Calculated properties

DFT-r2SCAN run on 12L-perovskite Ba4GdIr3O12 finished: largest sphere-integrated spin magnetisation = 6.81 μB
DFT-r2SCAN run on V12MnSn3 (space group Pmmm) finished: largest sphere-integrated spin magnetisation = 2.53 μB
r²SCAN+rVV10 run on orthorhombic TlCuNpTe3 (space group Cmcm, orthorhombic) finished: largest sphere-integrated spin magnetisation = 3.35 μB
DFT-r2SCAN run on orthorhombic LiPd2O4 (space group Imma, orthorhombic) finished: largest sphere-integrated spin magnetisation = 0.52 μB, stabilization energy of the best altermagnetic state over the best competing magnetic state = -16 meV per magnetic atom
r²SCAN+U run on monoclinic Bi2CoSnO6 (space group P2_1/c, monoclinic) finished: largest sphere-integrated spin magnetisation = 2.62 μB, stabilization energy of the best altermagnetic state over the best competing magnetic state = -0.6 meV per magnetic atom
r²SCAN+U run on monoclinic BaSr7Mo8O24 (space group P2, monoclinic) finished: largest sphere-integrated spin magnetisation = 1.03 μB, average spin splitting in the highest 1 eV of occupied states = 0.010 eV, splitting between spin-up and spin-down bands averaged over the bottom 1 eV of empty states = 0.003 eV, stabilization energy of the best altermagnetic state over the best competing magnetic state = 3.2 meV per magnetic atom
DFT-r2SCAN run on orthorhombic Y2MgCo2 (space group Cmmm, orthorhombic) finished: largest sphere-integrated spin magnetisation = 1.54 μB
r²SCAN+U run on ilmenite nickel titanate finished: largest sphere-integrated spin magnetisation = 1.69 μB; vs observed: ordered moment 2.25 μB (ilmenite, for Ni)
DFT-r2SCAN run on rhombohedral Fe3ZnGe (space group R-3m, rhombohedral) finished: largest sphere-integrated spin magnetisation = 2.57 μB, stabilization energy of the best altermagnetic state over the best competing magnetic state = -284 meV per magnetic atom
r²SCAN+U run on 8H-barium manganite finished: largest sphere-integrated spin magnetisation = 2.57 μB, stabilization energy of the best altermagnetic state over the best competing magnetic state = -9.5 meV per magnetic atom; vs observed: BaMnO3 (P63cm): ordered moment 1.31 μB (for Mn, at 1.7 K, by neutron diffraction, on a powder)
DFT-r2SCAN run on orthorhombic LiO2 (lithium superoxide) (space group Pbca, orthorhombic) finished: largest sphere-integrated spin magnetisation = 0.30 μB, average spin splitting in the highest 1 eV of occupied states = 0.014 eV, splitting between spin-up and spin-down bands averaged over the bottom 1 eV of empty states = 0.018 eV
DFT-r2SCAN run on tetragonal TiMn3Ir2Al2 (space group P-4m2, tetragonal) finished: largest sphere-integrated spin magnetisation = 3.65 μB